Calculated properties

CuAu4Al2 (R-3m, no. 166) was studied in r2SCAN meta-GGA, where its elastic modulus c11 equals 193 GPa, its elastic modulus c12 equals 125 GPa, its elastic modulus c13 equals 95.8 GPa, its elastic modulus c33 equals 177 GPa, its elastic modulus c44 equals 27.2 GPa and its elastic modulus c14 equals -13.1 GPa. La3AuN3 (P4/mmm, no. 123) was studied in PET-OMat-S (machine-learned potential), where its mean atomic volume equals 18.6 Å3/atom. Ti2VRh5 (Pbam, no. 55) was studied in r2SCAN meta-GGA (remark: metallic, and in good metals electrons carry most of the heat), where its bulk modulus divided by modulus of rigidity equals 3.02, its longitudinal elastic wave velocity (v_l) equals 5.91 km s⁻¹, its shear sound velocity equals 2.83 km s⁻¹, its mean acoustic wave velocity equals 3.18 km s⁻¹, its T_D equals 392 K and its amorphous limit of the lattice thermal conductivity equals 1.1 W/mK. Within r2SCAN+rVV10 shifted to the HSE06 gap, Tl2CeAcSe4 (P2/m, no. 10) is found to have a theoretical excess of the optical onset over the energy gap of 1.45 eV, a photon energy hν at the 10 per micron onset of direct absorption of 4.30 eV, an α_direct at λ = 589 nm of 0.00 per μm and a photovoltaic efficiency limit of a 0.5 μm film from direct optical transitions of 3.7 %. Interstitial H in amorphous Ta2O5 was studied in HSE06 hybrid DFT (remark: this method missed its lab check; a learned potential made the glass), where its standard deviation of the vertical -1 → 0 trap level above the valence band edge, taken over sites equals 0.28 eV. Within revTPSS, fluorite-type LaH2 is found to have a heat of formation of -0.70 eV per atom. Experimentally, it has a formation enthalpy of -49.6 kcal/mol (from dissociation pressures). Within r2SCAN+rVV10, La6Sb5Te (C2/m) is found to have a Drude plasma frequency of 2.64 eV, an rms Fermi velocity ⟨v_F²⟩^(1/2) of 6.26 ×10⁵ m/s, a ρ_0 × λ of 44.8 ×10⁻¹⁶ Ω m², a min. plasma freq. of 2.58 eV, a maximum plasma frequency of 2.69 eV and a resistivity × MFP along the best axis of 42.4 ×10⁻¹⁶ Ω m². Ag2ZnNiF6 (P-1) was studied in HSE06 hybrid DFT, where its largest unsigned sphere-projected magnetic moment among nickel sites equals 1.76 μ_B. BaMg2(AsO4)2 (R-3, no. 148) was studied in HSE06 hybrid DFT, where its theoretical band gap equals 5.76 eV. The (101) surface of CaIrSi (Pnma) was studied in r2SCAN meta-GGA, where its surface energy σ equals 0.80 J m⁻². Fm-3m LaBi(100) on Pm-3m FeRh(100) was studied in r2SCAN+rVV10, where its W_sep equals 2.40 J m⁻², its shortest interatomic distance across the interface equals 2.51 Å and its junction contact potential equals -0.502 eV. An In atom occupying a Hf lattice site complexed with a Ca atom occupying a Hf lattice site (InHf–CaHf) in monoclinic HfO2 was studied in HSE06 hybrid DFT (remark: the host may rearrange around Ca_Hf–In_Hf(0); the host may rearrange around Ca_Hf(0); the host may rearrange around In_Hf(+1)), where its E_b (Fermi level at the host's own trapped hole's level, > 0 is attractive) equals 0.67 eV. Within TASK, NiPtO3 (R-3, no. 148) is found to have a net magnetic moment μ of 0.00 μB/atom. Within r2SCAN meta-GGA, ZrNbNiP (P21/m) is found to have a V_zz(P) of 1.02 ×10²¹ V/m² and a P quadrupolar asymmetry parameter η_Q of 0.01. Na2SO3 (P-3, no. 147) was studied in HSE06 hybrid DFT, where its mean atomic volume equals 13.3 Å3/atom. As measured, it has a volume of 13.10 Å³/atom (diffraction). Im-3m Fe(110) on I-42m Zr3GeO8(103) was studied in r2SCAN+rVV10 (remark: this method failed a lab check: work of separation), where its W_sep equals 2.30 J m⁻². Within r2SCAN+rVV10, PdMo(NH3)4O4 (I4_1/amd, no. 141) is found to have a DOS effective mass m_d* of the conduction band of 2.0 m_e, an effective density of states in the conduction band at 300 K of 7.3e+19 per cm³, an energy separation between the two lowest conduction bands of 0.00 eV, a m*_DOS,h of 32 m_e, an effective valence band density of states (300 K) of 4.5e+21 per cm³ and an energy offset between the first and second valence bands of 0.00 eV. NbRuIrCu (Pmmm, no. 47) was studied in optB88-vdW, where its lowest optical-branch frequency at the BZ center (negative for an imaginary mode) equals 115.0 cm-1. Within HSE06 hybrid DFT, Hf2MoSi2 (P4/mbm, no. 127) is found to have a density of states within about 0.4 eV of the Fermi energy of 0.257 states/eV per atom, an elastic stiffness c11 of 203.8 GPa, an elastic stiffness c12 of 269.0 GPa, an elastic stiffness c13 of 112.2 GPa, an elastic stiffness c33 of 283.1 GPa and an elastic stiffness c44 of 151.1 GPa. Within r2SCAN meta-GGA, La3WO6(BO3) (P63) (at 600 K) is found to have a phonon frequency below which 50% of the heat is carried of 51 cm-1 and a phonon frequency below which 90% of the heat is carried of 428 cm-1. ordered RuGe0.5Si0.5 (P2_1, no. 4) (-1.2% isotropic strain within the (010) plane) was studied in DFT (PBEsol), where its elastic strain energy equals 3.611 meV atom⁻¹ and its direction-averaged in-plane stress σ_ip (positive for tension) equals -3.538 GPa. Within r2SCAN+rVV10, PoCl3F (C2/m, no. 12) is found to have a hole effective mass along the b axis of 2.0 m_e and a m*_h,a of 5.0 m_e. Within r2SCAN+U+rVV10, CoTa2F12 (P-1) is found to have a band-gap shift per unit pressure of -14.8 meV/GPa, a theoretical band gap volume deformation potential of 0.36 eV, a theoretical rate of change of the minimum vertical gap with the natural logarithm of volume of 0.30 eV, a d ln M/d ln V of 0.00 and an inverse volume compressibility of 24.2 GPa. Within r2SCAN+U shifted to the HSE06 gap, FeNb3(PO4)6 (R3, no. 146) is found to have a photon energy hν at the 1 per micron onset of direct absorption of 4.47 eV, a theoretical excess of the optical onset over the energy gap of 0.04 eV, a photon energy hν at the 10 per micron onset of direct absorption of 4.71 eV, an α_direct at λ = 589 nm of 0.00 per μm and a photovoltaic efficiency limit of a 0.5 μm film from direct optical transitions of 0.0 %.